First-principles data

Experimentally, ErVO4 (I41/amd) has a C11 of 256.6 GPa (Brillouin scattering), a C12 of 53 GPa (Brillouin scattering) and a C13 of 79 GPa (Brillouin scattering). erbium orthovanadate (I41/amd, #141) was studied in MS2, where its rigidity modulus μ of the isotropic aggregate equals 53.9 GPa, its Young's modulus (isotropic average) equals 144 GPa, its isotropic Poisson ratio ν equals 0.337, its elastic stiffness constant C11 equals 259 GPa, its elastic stiffness constant C12 equals 58.3 GPa and its elastic stiffness constant C13 equals 97.0 GPa. When Sc2O3 (Ia-3) is measured, the shear modulus is 90.5 GPa (on a polycrystal), the Young's modulus is 220 GPa (cubic, 293 K) and the Poisson's ratio is 0.288 (polycrystal, 99.8% dense, ultrasonic pulse-echo). Within rev-vdW-DF2, cubic Sc2O3 (Ia-3) is found to have a rigidity modulus μ of the isotropic aggregate of 82.0 GPa, a Young's modulus (isotropic average) of 213 GPa, an isotropic Poisson ratio ν of 0.297, an elastic stiffness constant C11 of 274 GPa, an elastic stiffness constant C12 of 125 GPa and an elastic stiffness constant C13 of 125 GPa.